{"compound": "ordered Mg0.5Zn0.5Co2S4", "space_group": "F-43m", "system": "biaxially strained by -3% in the (111) plane", "method": "PBEsol", "volume [Å³ per atom]": 15}
{"compound": "arsenic trioxide", "space_group": "P321", "method": "HSE06+D3", "volume [Å³ per atom]": 18, "experimental value": "As2O3 (P21/c): volume 15.41 Å³/atom (diffraction)"}
{"compound": "Au8Zn2Ge (gold zinc germanide)", "space_group": "Cm", "method": "r2SCAN", "volume [Å³ per atom]": 17}
{"compound": "calcium peroxide", "space_group": "C2/c", "method": "r2SCAN", "volume [Å³ per atom]": 13}
{"compound": "Sc2Ag2C (scandium silver carbide)", "space_group": "R-3m", "method": "PET-OMAD-S (machine-learned potential)", "volume [Å³ per atom]": 17}
{"compound": "Rb2SiS3", "space_group": "C2/m", "method": "r2SCAN", "volume [Å³ per atom]": 30, "experimental value": "volume 29.48 Å³/atom (296 K, diffraction)"}
{"compound": "intermetallic Au6In", "space_group": "C2/m", "method": "PET-OMAD-S (machine-learned potential)", "volume [Å³ per atom]": 17}
{"compound": "16H polytype of cadmium iodide", "space_group": "P63mc", "method": "r2SCAN+rVV10", "volume [Å³ per atom]": 36, "experimental value": "volume 35.47 Å³/atom (diffraction)"}
{"compound": "SiC", "space_group": "Imm2", "method": "r2SCAN+rVV10", "volume [Å³ per atom]": 14, "experimental value": "SiC (R3m): volume 10.33 Å³/atom (diffraction)"}
{"compound": "Rb3Sr2TaO6 (rubidium strontium tantalum oxide)", "space_group": "C2/m", "method": "r2SCAN+rVV10", "volume [Å³ per atom]": 17}
{"compound": "GeS4", "space_group": "I41/amd", "method": "r2SCAN+rVV10", "volume [Å³ per atom]": 27}
{"compound": "NaCuS (sodium copper sulfide)", "space_group": "F-43m", "method": "r2SCAN", "volume [Å³ per atom]": 17}